Calculated properties

We ran r2SCAN+rVV10 on C6H10Cu2N20 (space group P2_1/c, no. 14) and found that its energy above hull (E_hull) is 403 meV atom⁻¹, its E_coh is 4.33 eV atom⁻¹ and its theoretical density is 2.08 g/cm^3.
When the (110) face of Zn2AuTi (space group F-43m, no. 216) (film thickness 6.6 Å) is calculated with HSE06, the vacuum work function is 4.4 eV.
When Cd4TeSe3 (space group P-43m) is calculated with r2SCAN+rVV10, the mean CLTE (1000 K) is 4.1 ×10⁻⁶ K⁻¹ and the mean CLTE (1300 K) is 4.1 ×10⁻⁶ K⁻¹.
When glassy Si0.62Al0.26Li0.12Ox is calculated with r2SCAN+rVV10 (remark: a learned potential made the glass), the amorphous limit of thermal conductivity (Cahill–Pohl) at 300 K is 1.1 W/mK, the Cahill-Pohl minimum thermal conductivity at high temperature is 1.3 W/mK, the longitudinal acoustic velocity is 5.99 km/s and the transverse sound velocity is 3.54 km/s.
When VSr3N3 (space group Cmcm, no. 63) (at a temperature of 300 K) is calculated with r2SCAN, the lattice thermal conductivity along the a axis is 3.8 W/mK, the lattice thermal conductivity along the b axis is 4.1 W/mK and the κ_L along c is 4.5 W/mK.
We ran r2SCAN on Y2RhSn (space group P21/m) and found that its N(E_F) is 0.42 per eV per atom.
We ran r2SCAN+rVV10 on Ag3AsS4 (space group Pmn2_1, no. 31) and found that its theoretical density is 5.01 g/cm^3, its decomposition energy (negative if stable) is 11 meV atom⁻¹ and its E_coh is 3.23 eV atom⁻¹.
We ran HSE06 on Ac4TeSeS4 (space group P2/m) and found that its theoretical direct band gap is 3.11 eV and its theoretical band gap with SOC is 3.03 eV.
When AgSc2La (space group P4mm, no. 99) is calculated with r2SCAN, the Im ε_inter at ħω = 3 eV is 8.5 and the Im ε_inter at ħω = 5 eV is 4.5.
We ran r2SCAN+rVV10 on GdNa3Br3Cl3 (space group R3, no. 146) and found that its magnetic moment on the gadolinium atom is 6.95 μ_B.
When Pd4Ce2LaSi4 (space group Immm, no. 71) is calculated with r2SCAN, the formation energy from the elements is -1.0 eV atom⁻¹.
When SnLiRbO2 (space group C2/m, no. 12) is calculated with r2SCAN+rVV10, the Rb-site V_zz is -7.47 ×10²¹ V/m², the asymmetry parameter of the electric field gradient at Rb is 0.35, the unsigned quadrupole coupling constant (QCC) of Rb is 24.1 MHz, the maximum rubidium nuclear quadrupole resonance (NQR) frequency is 12.3 MHz, the Li-site V_zz is 0.155 ×10²¹ V/m² and the asymmetry parameter of the electric field gradient at Li is 0.32.
When Sc2Mg3 (space group R-3m, no. 166) is calculated with PBEsol (remark: without LO-TO splitting), the highest optical phonon frequency at Γ is 238 1/cm.
When BiMnIn2S6 (space group P-1) is calculated with r2SCAN, the Curie–Weiss θ is -11 K.
We ran optB88-vdW on Pb_Au in AuKTe (space group P6_3/mmc, no. 194) (Pb doping level: 25%) and found that its theoretical HOMO-LUMO gap is 0.000 eV.
We ran r2SCAN on NbPbF6 (space group Fm-3m, no. 225) and found that its shear modulus (VRH average) is 13.94 GPa, its modulus of elasticity (Hill average) is 38.52 GPa, its second-order elastic constant C11 is 132.5 GPa, its second-order elastic constant C12 is 15.23 GPa, its second-order elastic constant C44 is 1.99 GPa and its isotropic Poisson ratio (VRH) is 0.382.
We ran r2SCAN+rVV10 on UBi2NaSe6 (space group R3, no. 146) and found that its valence band effective density of states N_v at 300 K is 1.2e+19 cm^-3, its separation of the two highest valence bands in the VBM spin channel is 0.12 eV and its E_VBM − E_VBM(opposite spin) is 0.00 eV.
We ran r2SCAN on TiTmO3Cl (space group C2/m, no. 12) and found that its formation energy from the elements is -3.4 eV atom⁻¹.
When ideal beta-cristobalite SiO2 is calculated with r2SCAN, the energy separation between the two highest valence bands is 0.00 eV.
As measured, CH6MnN10 (P21/c) has a volume of 11.37 Å³/atom (298 K, diffraction). We ran r2SCAN+rVV10 on CH6MnN10 (space group P21/c) and found that its cell volume per atom is 10 Å3/atom.
When Ga16Rh3 (space group Ccce, no. 68) is calculated with r2SCAN, the cell volume per atom is 17 Å3/atom.
When Vac_N in ordered Ga0.25Al0.75N (space group Pm, no. 6) (on the 1a site, fractional coordinates 0.88, 0, 0.34) is calculated with r2SCAN with HSE06 band edges (remark: further charges may be stable), the ε(0/-) − E_v is 4.47 eV and the E_c − ε(0/-) is 0.46 eV.
We ran HSE06 on In_Ag in InAgGeTe4 (space group I-4, no. 82) (remark: further charges may be stable) and found that its ε(2+/0) − E_v is 0.97 eV and its E_c − ε(2+/0) is 0.37 eV.
We ran r2SCAN+rVV10 on In3Sc2ErSe6 (space group C2/m, no. 12) and found that its m_h* (⊥ ab plane) is 0.11 m_e, its hole effective mass along the a axis is 0.41 m_e and its hole eff. mass (b direction) is 0.42 m_e.